AgIn5Te8 (C2, monoclinic) | r2SCAN+rVV10 | magnetic moment per atom: 0.00 μB/atom
Sr2U2O7 (Imma, orthorhombic) | r2SCAN+U | magnetic moment per atom: 0.00 μB/atom
Mg5MnS6 (C2/m, monoclinic) | r²SCAN | magnetic moment per atom: 0.00 μB/atom
BaNi3V2O8(OH)2 (R-3m, rhombohedral) | r2SCAN+U | magnetic moment per atom: 0.00 μB/atom
Ga2Al2SiO8 (C2/m, monoclinic) | r²SCAN | magnetic moment per atom: 0.00 μB/atom
C4H12CuN2O6 (C2/c, monoclinic) | r2SCAN+rVV10 | magnetic moment per atom: 0.00 μB/atom
Pb2MnReO6 (C2/m, monoclinic) | r²SCAN | magnetic moment per atom: 0.40 μB/atom
Tl2CuF4 (I4/mmm) | r2SCAN+U | magnetic moment per atom: 0.00 μB/atom
Sc5Cu3 (P4/mmm, tetragonal) | r²SCAN | magnetic moment per atom: 0.00 μB/atom
Fr2NpI6 (Fm-3m, cubic) | r2SCAN+rVV10 | magnetic moment per atom: 0.00 μB/atom
Zr5O2S8 (C2/m) | r2SCAN+rVV10 | magnetic moment per atom: 0.00 μB/atom
CaRh(OH)Te2 (P3m1) | r2SCAN+rVV10 | magnetic moment per atom: 0.00 μB/atom
ScTi3Mn8 (Cm, monoclinic) | r²SCAN | magnetic moment per atom: 0.00 μB/atom
NiNb3F18 (R-3, rhombohedral) | r2SCAN+rVV10 (remark: the magnetic order is undecided) | magnetic moment per atom: 0.14 μB/atom
Fe6Zn (I4/mmm, tetragonal) | r²SCAN | magnetic moment per atom: 2.27 μB/atom
Zr6CN2 (P-31m, trigonal) | r²SCAN | magnetic moment per atom: 0.23 μB/atom
Y6InGa2 (Immm) | r²SCAN | magnetic moment per atom: 0.00 μB/atom
CuZnF4 (Cmmm) | r²SCAN | magnetic moment per atom: 0.00 μB/atom
Fr2NaEuI6 (Fm-3m, cubic) | r2SCAN+rVV10 | magnetic moment per atom: 0.60 μB/atom
double perovskite Ba2CoWO6 | SCAN | magnetic moment per atom: 0.30 μB/atom [expt.: saturation moment per atom = 0.21 μB (in a saturating field, 1.6 K, pulsed-field magnetization)]
ZrVTe4 (P-3m1, trigonal), m/n superlattice, m = 1, n = 1 | BEEF-vdW | magnetic moment per atom: 0.21 μB/atom
CoVO4 (C2/m) | r2SCAN+U | magnetic moment per atom: 0.00 μB/atom
KReBr6 (R-3, rhombohedral) | OFR2 | magnetic moment per atom: 0.25 μB/atom
Mn2InGa2 (Cmmm, orthorhombic) | WC (remark: not the ground state) | magnetic moment per atom: 1.10 μB/atom